Calculated properties

r²SCAN gives Fe2Rh5Si (Pbam) a largest atomic moment of 3.41 μB, a magnetisation of 1.08 T, a size of the spin polarisation at Fermi level of 11 % and a lead of parallel spins over the best other order of 66 meV per magnetic atom.
r2SCAN+rVV10 gives RuGa31Sb24As8 (Cm) a largest atomic moment of 0.34 μB, a magnetisation of 0.00 T and a lead of parallel spins over the best other order of -18 meV per magnetic atom.
r²SCAN predicts that YPdRuO5 (P2_1/m) has a largest atomic moment of 1.41 μB, a magnetisation of 0.00 T and a lead of parallel spins over the best other order of -89 meV per magnetic atom.
r²SCAN predicts that clinopyroxene LiGe2VO6 has a largest atomic moment of 1.47 μB, a magnetisation of 0.00 T and a lead of parallel spins over the best other order of -14 meV per magnetic atom. Experimentally, it has an ordered moment of 1.14 μB (monoclinic pyroxene, antiferromagnetic, powder, for V, neutron scattering).
r²SCAN gives Mn4N3 (Cmmm) a largest atomic moment of 3.26 μB, a magnetisation of 0.05 T, a size of the spin polarisation at Fermi level of 12 % and a lead of parallel spins over the best other order of -251 meV per magnetic atom.
r²SCAN predicts that Ta8Fe (I4/mmm) (remark: the magnetic order is undecided) has a largest atomic moment of 1.81 μB, a magnetisation of 0.00 T, a size of the spin polarisation at Fermi level of 0.00 % and a lead of parallel spins over the best other order of -2 meV per magnetic atom.
r²SCAN predicts that Co2ZrGe (P63/mmc) has a largest atomic moment of 1.28 μB, a magnetisation of 0.00 T, a size of the spin polarisation at Fermi level of 0.00 % and a lead of parallel spins over the best other order of -60 meV per magnetic atom.
r²SCAN predicts that Mg2ZrSn (Fm-3m) has a largest atomic moment of 1.10 μB, a magnetisation of 0.25 T, a size of the spin polarisation at Fermi level of 44 % and a lead of parallel spins over the best other order of 36 meV per magnetic atom.
r²SCAN predicts that Mn4FeGe3N8 (P-4) has a largest atomic moment of 3.73 μB, a magnetisation of 0.25 T and a size of the spin polarisation at Fermi level of 100 %.
r2SCAN+U predicts that Ni8CoGe7Te8O48 (P312) (remark: the magnetic order is undecided) has a largest atomic moment of 1.76 μB, a magnetisation of 0.14 T and a lead of parallel spins over the best other order of -2 meV per magnetic atom.
r²SCAN gives Fe3Ni2 (I4/mmm) a largest atomic moment of 2.96 μB, a magnetisation of 2.02 T, a size of the spin polarisation at Fermi level of 60 % and a lead of parallel spins over the best other order of 63 meV per magnetic atom. Experimentally, Fe0.6Ni0.4 (alloy, Fm-3m) has an ordered moment of 2.44 μB (polycrystal, for Fe, 298 K, disordered, neutron scattering). Experimentally, Fe0.6Ni0.4 (alloy, L1_0, P4/mmm) has a saturation magnetisation of 1.847 T (film).
r²SCAN predicts that MnPt2B (Cmcm) has a largest atomic moment of 4.16 μB, a magnetisation of 0.00 T, a size of the spin polarisation at Fermi level of 0.00 % and a lead of parallel spins over the best other order of -43 meV per magnetic atom.
r2SCAN+U predicts that Mg8Ni5O14 (P-1) has a largest atomic moment of 1.68 μB, a magnetisation of 0.00 T and a lead of parallel spins over the best other order of -15 meV per magnetic atom.
HSE06+D3 gives Cs3Hg2MnCl9 (P-3m1) a largest atomic moment of 4.45 μB and a magnetisation of 0.00 T.
r2SCAN+rVV10 gives BiInNbTe5 (P-1) (remark: the magnetic order is undecided) a largest atomic moment of 0.66 μB, a magnetisation of 0.04 T, a size of the spin polarisation at Fermi level of 45 % and a lead of parallel spins over the best other order of 0.0 meV per magnetic atom.
r2SCAN+U gives Lu2NiO5 (C2/m) (remark: the magnetic order is undecided) a largest atomic moment of 1.80 μB and a magnetisation of 0.00 T.
r2SCAN+rVV10 predicts that Sn2VO4F (P21/c) has a largest atomic moment of 1.46 μB, a magnetisation of 0.00 T and a lead of parallel spins over the best other order of -2 meV per magnetic atom.
r²SCAN gives tantalum monofluoride (Pm-3m) a largest atomic moment of 0.40 μB, a magnetisation of 0.00 T, a size of the spin polarisation at Fermi level of 0.00 % and a lead of parallel spins over the best other order of -19 meV per magnetic atom.
r2SCAN+U gives CuFeGaO4 (Imma) a largest atomic moment of 3.99 μB, a magnetisation of 0.00 T and a lead of parallel spins over the best other order of -45 meV per magnetic atom.
r2SCAN+U predicts that WMo2O6 (P321) has a largest atomic moment of 1.79 μB, a magnetisation of 0.66 T and a lead of parallel spins over the best other order of 5 meV per magnetic atom.
r²SCAN predicts that Mn2Fe6GeAs7 (Pm) has a largest atomic moment of 3.07 μB, a magnetisation of 0.00 T, a size of the spin polarisation at Fermi level of 0.00 % and a lead of parallel spins over the best other order of -46 meV per magnetic atom.
r²SCAN predicts that FePd5As (P4/mmm) has a largest atomic moment of 3.66 μB, a magnetisation of 0.00 T, a size of the spin polarisation at Fermi level of 0.00 % and a lead of parallel spins over the best other order of -42 meV per magnetic atom.
r²SCAN gives Cr3B4 (Immm) a largest atomic moment of 1.48 μB, a magnetisation of 0.00 T, a size of the spin polarisation at Fermi level of 0.00 % and a lead of parallel spins over the best other order of -28 meV per magnetic atom.
HSE gives AgSnF6 (P-1) (remark: the magnetic order is undecided) a largest atomic moment of 0.67 μB and a magnetisation of 0.00 T.
r²SCAN predicts that TiVSb4 (P2/m) (remark: the magnetic order is undecided) has a largest atomic moment of 2.41 μB, a magnetisation of 0.31 T, a size of the spin polarisation at Fermi level of 28 % and a lead of parallel spins over the best other order of -3 meV per magnetic atom.
r2SCAN+U predicts that Ba3SrNiO5 (P4/nmm) has a largest atomic moment of 1.61 μB, a magnetisation of 0.00 T and a lead of parallel spins over the best other order of -18 meV per magnetic atom.
r²SCAN gives Ta3V (Pmm2) (remark: the magnetic order is undecided) a largest atomic moment of 0.61 μB, a magnetisation of 0.01 T, a size of the spin polarisation at Fermi level of 6 % and a lead of parallel spins over the best other order of 0.0 meV per magnetic atom.
r2SCAN+U predicts that Mg14Cd4Ni3O21 (C2/m) (remark: the magnetic order is undecided) has a largest atomic moment of 1.68 μB, a magnetisation of 0.17 T and a lead of parallel spins over the best other order of 0.0 meV per magnetic atom.
r2SCAN+U gives Na2CuO2 (Immm) a largest atomic moment of 0.63 μB, a magnetisation of 0.00 T and a lead of parallel spins over the best other order of -7.4 meV per magnetic atom.
r2SCAN0 gives MnGa7Rh8F48 (P-1) (remark: the magnetic order is undecided) a largest atomic moment of 3.30 μB and a magnetisation of 0.06 T.
r2SCAN+U predicts that Al2VO5 (C2/c) has a largest atomic moment of 0.80 μB, a magnetisation of 0.00 T and a lead of parallel spins over the best other order of -2 meV per magnetic atom.
r²SCAN gives BaLaBi (I4/mmm) (remark: the magnetic order is undecided) a largest atomic moment of 0.42 μB, a magnetisation of 0.08 T, a size of the spin polarisation at Fermi level of 48 % and a lead of parallel spins over the best other order of 1 meV per magnetic atom.